Computed values

Y2Cu4Ga3Si in P-4m2 by r2SCAN → electrons per atom (filled shells, Ga 4p) 2.6, band centre from the Fermi level (filled shells, Ga 4p) -2.84 eV, electrons per atom (filled shells, Si 3p) 3.1, band centre from the Fermi level (filled shells, Si 3p) -3.69 eV
BaAs in P-6m2 by PBEsol → bulk modulus 36 GPa
MgYPd2(110) slab in P4/mmm, slab thickness = 4.8 Å by r2SCAN → density of states within about 0.2 eV of the Fermi level 0.524 states/eV per atom
Cu2CoSiO5 in C2/m by r2SCAN+U → bulk over shear modulus 2.85, longitudinal sound speed 6.23 km/s, transverse sound speed 3.05 km/s, mean sound speed 3.42 km/s, Debye temperature 452 K, minimum lattice thermal conductivity 1.4 W/(m K)
MoNi7 in P-6m2 by r2SCAN → shear modulus 87.9 GPa, Young's modulus 235 GPa, Poisson ratio 0.33, density 9.54 g/cm³, hydrostatic bulk modulus 236 GPa, universal anisotropy index 0.35
Bi3IrO7 in Cmcm by r2SCAN → mean Bader charge (Bi) 2.01 e, mean Bader charge (Ir) 1.94 e, mean Bader charge (O) -1.14 e
calcium scandium oxide in Cmcm, F dopant on an O site, Wyckoff site 4c, atomic coordinates 0, 0.45, 0.25 by HSE06 (remark: further charges may be stable) → transition level above valence band (+1/0) 4.46 eV, transition level below conduction band (+1/0) 0.03 eV
Na2Sc2TiSe6 in C2/m by r2SCAN → mean Bader basin volume (Na) 9.6 Å³, mean Bader basin volume (Sc) 10.6 Å³, mean Bader basin volume (Ti) 9.8 Å³, mean Bader basin volume (Se) 35.5 Å³
BiInTe in Pnma, n-type conduction by r2SCAN+SOC (remark: The undoped crystal's own electrons and holes change the coefficient by 10 μV/K or more up to 10¹⁹ per cm³ at 600 K and up to 10¹⁹ at 900 K, and the second set's often at heavier doping and lower temperature too. Those values hang on the gap, and on giving electrons and holes the same relaxation time. r2SCAN usually makes a gap too narrow. HSE06 gives these bands a gap of 0.37 eV) → highest power factor over relaxation time (300 K) 7.2 ×10¹⁰ W/(m K² s), highest power factor over relaxation time (600 K) 24 ×10¹⁰ W/(m K² s), highest power factor over relaxation time (900 K) 43 ×10¹⁰ W/(m K² s)
amorphous Hf88Mg12 oxide by r2SCAN+rVV10 (remark: a learned potential made the glass) → density 8.93 g/cm³
CoPtPdNi in P2/m by LDA → density of states within about 0.2 eV of the Fermi level 1.385 states/eV per atom, mean Fermi velocity 2.598 10⁵ m/s, spin polarisation near the Fermi level -71.94 %, largest spin moment on one atom 2.001 μB
Mn5Os3 in Cmmm by r2SCAN (remark: with spin-orbit coupling) → energy above competing phases 51 meV/atom
Rb2K3NaBr6 in C2/m by r2SCAN+rVV10 → electron density of states mass 0.38 m_e, effective density of conduction states at 300 K 5.8e+18 per cm³, distance to the next conduction band 1.97 eV, hole mass 3.6 m_e, hole density of states mass 4.5 m_e, effective density of valence states at 300 K 2.4e+20 per cm³
sillimanite (Al2SiO5) in Pnma, at 300 K by r2SCAN → lattice thermal conductivity 19 W/(m K), isotopically pure lattice thermal conductivity 19 W/(m K), lattice thermal conductivity in 100 nm grains 11 W/(m K), lattice thermal diffusivity 7.8 mm²/s, isochoric heat capacity 2.46 MJ/(m³ K), heat capacity weighted anharmonic linewidth percent of frequency 0.84 [observed: thermal conductivity 10.8 W/(m K) (polycrystal, 97% dense, 308 K, steady-state)]
Li3Ni2SbO6 in C2/m by GW (G₀W₀@r2SCAN) → calculated band gap 4.6 eV
Pd2Pt5In in Pbam by r2SCAN → resistivity times mean free path along worst axis 12.9 ×10⁻¹⁶ Ω m²
Ag2CdSiTe3Se in Cm, hole transport by r2SCAN+SOC (remark: The undoped crystal's own electrons and holes change the coefficient by 10 μV/K or more up to 10¹⁸ per cm³ at 600 K and up to 10¹⁹ at 900 K, and the second set's often at heavier doping and lower temperature too. Those values hang on the gap, and on giving electrons and holes the same relaxation time. r2SCAN usually makes a gap too narrow. HSE06 gives these bands a gap of 1.01 eV) → highest power factor over relaxation time (with a coefficient of at least 100 microvolt per K, 300 K) 10 ×10¹⁰ W/(m K² s)
LaNiZn2 in Cmcm by r2SCAN → mean Bader charge (La) 1.31 e, mean Bader charge (Ni) -0.71 e, mean Bader charge (Zn) -0.30 e
BaLaNi4Si2 in P-6m2 by r2SCAN → permittivity at 633 nm (ε1) -2.7, permittivity at 633 nm (ε2) 14
PbCo2(HPO3)3 in Cm by r2SCAN+U → nearest neighbours (H–P) 1.39 Å, nearest neighbours (P–O) 1.53 Å, nearest neighbours (Co–O) 2.04 Å, nearest neighbours (Pb–O) 2.48 Å
Cs2GeSe2S in C2/m by r2SCAN+rVV10 → mean electron effective mass 2.30 electron masses
BeCd4Se3Te2 in Imm2, at the lattice parameters of BeZn4Se3Te2 by r2SCAN → lowest optical phonon at the zone centre (negative if imaginary) -39.71 cm⁻¹, mean electronic relative permittivity 6.904, long-wavelength refractive index (mean over directions) 2.627
MgZr3Ni8 in R3m by r2SCAN → states at the Fermi level 0.67 per eV per atom
DyAgTe2 in P-421m by r2SCAN → refractive indices for light polarised (across c) 3.196, refractive indices for light polarised (along c) 3.062